crystal & space group & system & method & result & experiment \\
\hline
ZnBe2Se3 & Imm2 & (100) surface & r²SCAN & γ$_{surf}$ 0.48 J/m² & - \\
NdPO4 & P21/c & - & HSEsol & shear modulus (isotropic average) 65.1 GPa; Young's modulus (isotropic average) 168 GPa; aggregate Poisson's ratio 0.287; elastic tensor component C$_{11}$ 282 GPa; elastic tensor component C$_{12}$ 74.6 GPa; elastic tensor component C$_{13}$ 79.2 GPa & shear modulus = 61 GPa (monazite), Young's modulus = 164 GPa (polycrystal) \\
CuAg6Sb2 & P-62m & - & r²SCAN & formation enthalpy 0.16 eV per atom & - \\
AuSbAs & P213 & - & r²SCAN & average volume per atom 22.8 A^3/atom & - \\
AgMgSnSe$_{4}$ & Imma & - & HSE06 & calculated energy band gap 0.00 eV & - \\
NiPd3As8 & R-3 & - & r²SCAN & shear modulus 64.7 GPa; Young's modulus 165 GPa; Poisson's ratio 0.28; D$_{calc}$ 7.66 g/cc; bulk modulus B 123 GPa; universal anisotropy index (5G_V/G$_{R}$ + K$_{V}$/K$_{R}$ − 6) 0.61 & - \\
K$_{2}$As$_{2}$P & Fmmm & - & r2SCAN+rVV10 & elastic constant C$_{44}$ 11.8 GPa; elastic constant C$_{55}$ 5.8 GPa; elastic constant C$_{66}$ 14.1 GPa & - \\
Hf$_{3}$Ta$_{2}$W$_{2}$B$_{6}$C$_{4}$ & P$\bar{6}$m2 & - & r²SCAN & formation enthalpy -0.63 eV per atom & - \\